WC predicts that cubic GaIr2Mn (No. 225) has a net moment of 1.01 μB per atom. r²SCAN gives a self-trapped electron in BiScO4 (Cmmm) (remark: no self-trapped carrier was found) a trapping energy of 0.00 eV. r²SCAN gives orthorhombic Ni2MnHf2 (No. 71) a reflectance at 589 nm of 55.16 %, a refractive index at 589 nm of 3.240, an extinction coefficient at 589 nm of 3.305, a refractive index at 193 nm of 1.325 and an extinction coefficient at 193 nm of 1.982. r²SCAN predicts that cubic HgNi4Np (No. 216) has an electrons per atom (filled shells, Hg 5d) of 9.8 and a band centre from the Fermi level (filled shells, Hg 5d) of -8.16 eV. r2SCAN+D4 gives the (100) facet of orthorhombic GeSi4H2 (No. 63) a surface energy of 0.09 J/m². WC+SOC predicts that cubic AgLiMg2 (No. 225) (lattice parameters set to Mg2PtAg values) has a density of states within about 0.2 eV of the Fermi level of 0.325 states/eV per atom and a mean Fermi velocity of 10.31 10⁵ m/s. r2SCAN+rVV10 predicts that non-crystalline As–S (30 at.% As and 70 at.% S) (remark: a learned potential made the glass) has a density of 2.78 g/cm³. r²SCAN predicts that monoclinic Na2C2O4 (No. 14) has an electron density of states mass of 3.2 m_e, an effective density of conduction states at 300 K of 1.4e+20 per cm³, a distance to the next conduction band of 0.13 eV, a hole mass of 6.3 m_e, a hole density of states mass of 22 m_e and an effective density of valence states at 300 K of 2.5e+21 per cm³. r2SCAN+rVV10 predicts that wurtzite-stannite SnHgAg2Se4 (remark: may be too low, without LO-TO splitting) has a highest phonon frequency of 244 cm-1. r²SCAN gives SrSc2O4 (Fd-3m) a rms displacement along one axis at 298 K (Sr) of 0.080 Å, a rms displacement along one axis at 298 K (Sc) of 0.073 Å and a rms displacement along one axis at 298 K (O) of 0.084 Å. PBE0 predicts that orthorhombic NiGd (No. 63) has a net moment of 3.71 μB per atom. In the lab, it shows a saturation moment per atom of 3.6 μB (orthorhombic CrB type, earlier magnetization measurement). r²SCAN predicts that rhombohedral TiYSr3O6 (No. 167) has a largest atomic moment of 0.51 μB, a magnetisation of 0.00 T and a lead of parallel spins over the best other order of -70 meV per magnetic atom.